[r2SCAN+rVV10] C11H15N3O7 (P-1): hole mass (at 6° from a) = 21 m_e
[r2SCAN meta-GGA] Ba3Lu4O9 (R3), O 1s core level, reference: IrO2, in space group 136: binding energy from the valence band top = 527.76 eV, binding energy shift = -2.24 eV, initial state part of the shift = -3.75 eV, screening part of the shift = 1.51 eV
[r2SCAN with the coupling to phonons] Bi5Sc6Te (P-62m): Sommerfeld coefficient γ in r2SCAN = 12.89 mJ/(mol K²)
[HSE06 hybrid DFT] HZO (HfZrO4) (Pc), aluminum-aluminum pair (Al_{Zr}–Al_{Zr}), alloy with ordered site occupancy (remark: the host may rearrange around Al_Zr–Al_Zr(0); shallow levels aren't counted): highest stable charge = 0 e
[r2SCAN+rVV10] AuKS (Cmcm): mean phonon frequency (K) = 111 cm-1, mean phonon frequency (Au) = 74 cm-1, mean phonon frequency (S) = 245 cm-1
[r2SCAN meta-GGA] Sn3Rh5 (Cmmm), biaxially strained by -1.2% in the (001) plane: calculated band gap = 0.0 eV
[DFT (PBEsol)] calcium orthovanadate (Ca3V2O8) (P21/c): formation energy = -2.9 eV/atom [experimental value: Ca3V2O8 (R3c): formation enthalpy = -3780 kJ/mol (298 K, thermochemical tables)]
[r2SCAN meta-GGA] Ba8Au2In3 (Cmmm): electrons per atom (filled shells, In 5p) = 3.0, band centre from the Fermi level (filled shells, In 5p) = -0.94 eV
[r2SCAN meta-GGA] BaH2Te2O8 (P21/c): energy above hull = 0.0 meV/atom, cohesive energy = 4.07 eV/atom, density = 5.10 g/cm³, formation energy with spin-orbit coupling = -1.448 eV/atom
[r2SCAN meta-GGA] VFe5Al2 (I4/mmm): colour CIELAB (L*) = 79, colour CIELAB (a*) = -1, colour CIELAB (b*) = -2, colour CIELAB (C*) = 2
[r2SCAN+rVV10] C11H7ClFN3O (P-1): quadrupole coupling size (Cl) = 68.9 MHz, highest NQR line (Cl) = 34.5 MHz, field gradient Vzz (F) = 27.3 ×10²¹ V/m², field gradient's asymmetry (F) = 0.21
[r2SCAN meta-GGA] CeTlRbF6 (P42nm): energy above hull = 59 meV/atom, cohesive energy = 4.66 eV/atom, density = 4.34 g/cm³, formation energy with spin-orbit coupling = -3.294 eV/atom
[r2SCAN meta-GGA] VCoRuZn (F-43m): states at the Fermi level = 0.17 per eV per atom
[r2SCAN+rVV10] WOs3 (P63/mmc), (10-10) surface: surface energy = 3.6 J/m2
[DFT (PBEsol)] Cu2InScSe3S (P1): lowest optical phonon at the zone centre (negative if imaginary) = 50.83 cm⁻¹
[r2SCAN meta-GGA] ZnRh2Pt (Cmmm): transverse speed of sound in a polycrystal = 2.642 km/s, elastic Debye temperature = 365.2 K
[r2SCAN + SOC] Pb2PdCl6 (P21/c): r2SCAN gap with the coupling = 1.56 eV
[HSE06 hybrid DFT] Cu8O8(NO3) (Fmm2): calculated least direct gap = 1.19 eV
[r2SCAN meta-GGA] SnNiScLi (F-43m): elastic constant (C11) = 170 GPa, elastic constant (C12) = 63.1 GPa, elastic constant (C44) = 86.5 GPa
[r2SCAN+U] CrFeMgO4 (P4122): electron density of states mass = 17 m_e, effective density of conduction states at 300 K = 1.8e+21 per cm³, distance to the next conduction band of its spin = 0.00 eV, distance to the conduction bottom of the other spin = 1.99 eV, hole mass = 3.2 m_e, hole density of states mass = 2.7 m_e
[r2SCAN meta-GGA] BaSr3In4 (P4/mmm): resistivity times mean free path along worst axis = 33.4 ×10⁻¹⁶ Ω m²
[r2SCAN meta-GGA] ZnHgO2 (R-3m): highest phonon frequency = 735 cm-1, highest longitudinal phonon frequency at gamma = 695 cm-1
[PET-OMAD-S (machine-learned potential)] GaAl3AsSb3 (P3m1), -1.2% uniaxial strain along [0001]: energy relative to the unstrained cell = 1.229 meV/atom, uniaxial stress, positive in tension = -1.169 GPa
[r2SCAN+rVV10] Fm-3m Cu(100) on Im-3m Ra(100): work of separation = 1.25 J/m², shortest distance across = 2.97 Å, contact potential = 2.18 eV